compound & space group & system & experimental value & theory & remark & result \\
\hline
CaB2C14 & Fmm2 & - & - & r²SCAN, quasi-harmonic to first order & - & αV/3 at 300 K (r2SCAN) 3.1 ppm/K; average linear thermal expansion coefficient from 300 to 1000 K calculated with r2SCAN 4.7 ppm/K; average Grüneisen parameter at 300 K (r2SCAN) 0.22; r2SCAN thermal pressure coefficient at 300 K 0.30 MPa/K \\
GaPtMg2Sr & I4mm & - & - & DFT (PBEsol) & - & softest optical mode frequency at q = 0 (negative if unstable) 80.27 cm^-1; e-ph resistivity at 300 K (I ∥ ab) 17.13 μΩ-cm; phonon resistivity ρph parallel to c at T = 300 K 12.03 μΩ-cm; λep 0.374; electron mean free path λ (300 K) 8.679 nm \\
Mo8Ni3N12 & P-31m & - & - & r2SCAN meta-GGA & - & maximum phonon frequency ω_max at the Gamma point (no NAC) 708 cm^-1 \\
C7H8S & P21/c & - & - & r²SCAN+rVV10 shifted to the HSE06 gap & - & index of refraction for b-polarized light (589 nm) 1.73; refractive index at 589 nm for light polarized at 11° to a 1.85; RI at 589 nm (16° from the c axis) 1.96 \\
β-tungsten disilicide & - & +2% axial strain along [0001] at fixed cross-section & unstrained WSi2 (C11b, I4/mmm): refractive index = 1.073 (single crystal, at 193.7 nm, along c, reflectivity and ellipsometry) & r2SCAN meta-GGA & - & strong-absorption edge at α = 10 × 10⁴ cm⁻¹ 1.252 eV; reflectivity R(λ = 589 nm) 56.70 %; index of refraction at 589 nm 6.023; extinction coefficient k at 589 nm 2.513; index of refraction at 193 nm 2.560; extinction coefficient k at 193 nm 3.456 \\
Co2NiCaO6 & C2/m & - & - & r²SCAN+rVV10 & - & ΔHf -1.74 eV per atom \\
monolayer WSe2 on 1T-TaS2 & - & - & - & r²SCAN+rVV10 with HSE06 band edges & this method failed a lab check: a barrier's change between two contacts, against spectra & electron Schottky barrier 1.52 eV; hole Schottky barrier 0.232 eV \\
Tl3VSe4 & I-43m & Tl on Se's site & - & r²SCAN+rVV10 with HSE06 band edges & - & zero-phonon line (ZPL) for electron capture at q = +2 1.22 eV; reorganization energy for electron capture by the q = +2 defect 0.23 eV; ⟨ħω⟩ (e⁻ capture, initial q = +2) 23 meV; classical electron capture barrier ΔEb (initial charge +2) 1.09 eV; peak emission energy Eem for electron capture at charge +2 (if radiative) 0.99 eV; emission bandwidth at 300 K for electron capture by a center of charge +2 0.26 eV \\
ZnNi2Sc3 & P4/mmm & - & - & DFT (PBEsol) & - & theoretical VBM–CBM gap 0.00 eV \\
AlGa3InSb5 & R3m & under biaxial strain of -1% in the (0001) plane & - & HSE06 hybrid DFT & - & theoretical minimum direct band gap 0.520 eV \\
LaMgGa & P-62m & (0001) surface, ending in La3Ga over Mg3Ga2 & - & r2SCAN meta-GGA & - & vacuum work function 2.86 eV \\
GaInZnSe2S2 & C2 & at T = 300 K & - & r2SCAN meta-GGA & - & κL ∥ a (within one 100 nm grain) 3.1 W/m·K; κL ∥ b (within one 100 nm grain) 4.4 W/m·K; c-axis lattice thermal conductivity of a single 100 nm grain 3.3 W/m·K \\
Fe4VTa & F-43m & neutral missing Ta atom, supercell size: 24 atoms & - & r2SCAN meta-GGA & doubtful & average outward breathing displacement of the defect's nearest neighbours -0.045 angstrom; maximum host-atom displacement 0.172 angstrom \\
c-sodium tetraselenophosphate & - & - & - & PET-OMAD-S+D3(BJ) (machine-learned potential) & - & mean atomic volume 21.8 Å³/atom \\
stannite-type CZGSe & - & As-for-Se substitution, 1/16 substitution & undoped Cu2ZnGeSe4 (tetragonal): band gap = 1.63 eV & HSE06 hybrid DFT & - & theoretical widest DOS gap near the Fermi level EF 0.490 eV; theoretical energy of the lowest unoccupied state relative to the highest occupied state 0.000 eV \\
Cs4CdBi2 & R-3m & - & - & r²SCAN shifted to the HSE06 gap + spin-orbit coupling & - & theoretical onset–gap separation (E_onset − E_gap) 0.60 eV; threshold energy for direct absorption of 10 per micrometer 1.68 eV; η_max of an ideal 0.5 μm thick solar cell (direct transitions only) 16.2 % \\
C11H4Cl2F3N5O3S4 & P-1 & - & - & r²SCAN+rVV10 & - & E above hull 256 meV per atom; cohesive energy of the solid 4.84 eV per atom; mass per unit volume 2.03 g/cc \\
Cu2GaSeS2 & Cc & - & - & r2SCAN meta-GGA & - & B0 80 GPa \\
In2Ca4O & I41/amd & - & - & r2SCAN meta-GGA & - & principal component of the electric field gradient at the indium site -17.1 ×10²¹ V/m²; asymmetry parameter of the electric field gradient at In 0.04; modulus of the indium nuclear quadrupole coupling e²Qq/h 320 MHz; highest In NQR frequency 53.3 MHz; principal component of the electric field gradient at the oxygen site -1.25 ×10²¹ V/m²; asymmetry parameter of the electric field gradient at O 0.00 \\
KEuPSe4 & P21/m & on the r2SCAN+rVV10 structure & optical gap = 1.88 eV (at an unstated temperature) & r²SCANh & - & theoretical VBM–CBM gap 0.92 eV \\
Au2RbPSe4 & I222 & under biaxial strain of +2.25% in the (001) plane, other dimensions fixed & - & r2SCAN meta-GGA & doubtful & CBM effective mass 0.38 m0 \\
In0.375Al0.625As0.625P0.375/Ga0.4375Al0.5625As interface, (001) orientation, at the in-plane lattice constant of GaAs & - & - & - & HSE06 + spin-orbit coupling & - & CBM of Ga0.4375Al0.5625As relative to In0.375Al0.625As0.625P0.375 0.166 eV; VBM of In0.375Al0.625As0.625P0.375 relative to Ga0.4375Al0.5625As -0.093 eV; theoretical energy gap of In0.375Al0.625As0.625P0.375 1.883 eV; theoretical energy gap of Ga0.4375Al0.5625As 1.956 eV \\
C11H10BrNO2 & P21 & - & - & r²SCAN+rVV10 shifted to the HSE06 gap & - & refractive index at 589 nm for light polarized at 43° to a 1.62; index of refraction for b-polarized light (589 nm) 1.92; RI at 589 nm (43° from the c axis) 1.98 \\
Ga2Rh2ScLa(0001) & P-3m1 & top layer La, then Ga and, on the other side, top layer Ga, then Rh & - & r2SCAN meta-GGA & - & avg. surface energy γs 1.32 J m-2; mean direction-averaged surface stress (tensile positive) 0.2 N/m \\